First-principles data

rhombohedral MgLu2RhO6 (space group R-3) by r2SCAN+rVV10 -> volume per atom 11.3 Å³ per atom
CePt2 (space group Fd-3m) by rVV10 -> volume per atom 20.1 Å³ per atom
monoclinic Cs2RbGaOS2 (space group P2_1/c) by r2SCAN -> formation energy from the elements -1.51 eV/atom
brannerite-type magnesium metavanadate (space group C2/m) by r2SCAN+rVV10 -> avg. on-site spring constant k of Mg 149 N/m, avg. on-site spring constant k of V 754 N/m, avg. on-site spring constant k of O 270 N/m
tetragonal Rh2CdGe (space group P4/mmm) by r2SCAN -> formation energy from the elements -0.41 eV/atom
trigonal Mn2Co3Ir (space group P3m1) by r2SCAN -> max. atomic moment 3.55 Bohr magnetons, spontaneous magnetization 2.12 T, abs(P(EF)) 30 %, magnetic energy difference ΔE = E_other − EFM (lowest-energy other order) 20 meV per magnetic atom
rhombohedral CeZnPN (space group R-3m) by r2SCAN shifted to the HSE06 gap -> refractive index at 589 nm (E ⊥ c) 4.46, refractive index n in the crystallographic c direction at λ = 589 nm 5.26
trigonal Zr2PdAl6 (space group P-3m1) by r2SCAN -> single-crystal elastic constant C11 209 GPa, single-crystal elastic constant C12 59.6 GPa, single-crystal elastic constant C13 90.0 GPa, single-crystal elastic constant C33 168 GPa, single-crystal elastic constant C44 52.5 GPa, single-crystal elastic constant C14 -0.5 GPa
Cs3PbCd2Cl9 (space group P-3m1) by r2SCAN+rVV10 shifted to the HSE06 gap -> E_onset (direct absorption, α = 1/μm) 4.24 eV, theoretical onset–gap separation (E_onset − E_gap) 1.11 eV, E_onset (direct absorption, α = 10/μm) 4.31 eV, direct contribution to the absorption coefficient at 589 nm 0.00 per μm, theoretical maximum power conversion efficiency of a 0.5 μm thick solar cell from direct absorption 0.0 %
Sc2AgAl (space group P4/mmm), on the lattice of Sc2CuAl by r2SCAN -> lowest optical-branch frequency at the BZ center (negative for an imaginary mode) 135.9 cm^-1
cubic WAl6Ge (space group Pm-3) by r2SCAN -> dip position in the reflection spectrum 520 nm, reflectivity at the dip wavelength 54 %
hexagonal LaAu2Ga3 (space group P6/mmm) by r2SCAN -> orbital-resolved DOS at EF for La 5d (eV⁻¹ per La atom) 0.44, orbital-resolved DOS at EF for La 4f (eV⁻¹ per La atom) 0.13, orbital-resolved DOS at EF for Au 5d (eV⁻¹ per Au atom) 0.076, orbital-resolved DOS at EF for Ga 4s (eV⁻¹ per Ga atom) 0.087, orbital-resolved DOS at EF for Ga 4p (eV⁻¹ per Ga atom) 0.20
monoclinic C13H18N2O3 (space group P2_1) by r2SCAN+rVV10 -> mean Bader charge on carbon atoms 0.32 e, mean Bader charge on hydrogen atoms 0.05 e, mean Bader charge on oxygen atoms -1.14 e, mean Bader charge on nitrogen atoms -0.78 e
Cu2ZnSnTe2Se2 (space group C2) by GW (G0W0@HSE06) -> Z_VBM 0.74, QP weight at the CBM 0.77
monoclinic Sc2ZrSe4 (space group C2/m) by r2SCAN -> real part of the dielectric function at 633 nm 2.8, ε2 at 633 nm 4.3
orthorhombic NbPd2 (space group Immm) by r2SCAN -> dω/dP of the highest-frequency phonon 2.0 cm-1/GPa, Grüneisen parameter of the highest-frequency mode 2.11, lowest Grüneisen parameter among modes from 50 cm-1 upward 1.9, bulk modulus (K) 209 GPa
C10H5ClO3 (space group P-1) by r2SCAN+rVV10 -> conduction-band density-of-states effective mass 5.5 m_0, effective conduction band density of states (300 K) 3.2e+20 cm⁻³, energy of the next conduction band above the lowest one 0.05 eV, effective mass of a hole (m*h) 8.1 m_0, m*_DOS,h 13 m_0, hole effective density of states (Nv) at 300 K 1.2e+21 cm⁻³
SmBO3 (space group P-1) by r2SCAN (remark: 4f levels left out) -> theoretical smallest direct gap 5.99 eV
Fr2TlScF6 (space group Fm-3m) by r2SCAN -> first-neighbor distance r(Sc–F) 2.02 angstrom, first-neighbor distance r(Tl–F) 2.70 angstrom, first-neighbor distance r(Fr–F) 3.35 angstrom
MnGa2Se4 (space group I-4), -2.4% biaxial strain in the (001) plane by HSE06 -> lowest optical-branch frequency at the BZ center (negative for an imaginary mode) 73.72 cm^-1
gamma-tellurium dioxide (space group P2_12_12_1) by HSE06 -> theoretical smallest direct gap 4.48 eV, theoretical band gap with SOC 4.12 eV [expt.: TeO2 (alpha-TeO2 (paratellurite), P41212): smallest direct gap = 3.79 eV (powder, diffuse reflectance spectroscopy); TeO2 (α, P41212): optical gap = 3.75 eV]
triclinic C2H7GdO8S (space group P-1) by r2SCAN+rVV10 -> max. phonon frequency 3605 cm^-1, highest long-wavelength LO phonon frequency ωLO 3605 cm^-1, arithmetic mean of the phonon frequencies 951 cm^-1, Debye temperature from the mean lattice vibrational frequency 1824 K, largest phonon band gap 1416 cm^-1, zero-point energy 176.8 meV per atom
amorphous ZnO-WO3-Ga2O3 (molar ratio 68.1:22:9.9) by r2SCAN+rVV10 (remark: a learned potential made the glass) -> electronic dielectric constant 3.79, static relative permittivity 12.4
triclinic SnVO(PO4) (space group P-1) by r2SCAN+U shifted to the HSE06 gap -> index of refraction at 589 nm for light polarized perpendicular to the ab-plane 2.06, refractive index for 589 nm light polarised at an angle of 26° to the a-axis 2.12, principal refractive index at 589 nm (31° from b) 2.20